DFT results

Compound  Symmetry  measured  Theory  Volume per atom [Å³ per atom]
CrNiAs  P-62m  volume 13.09 Å³/atom (diffraction)  DFT (r2SCAN)  13.5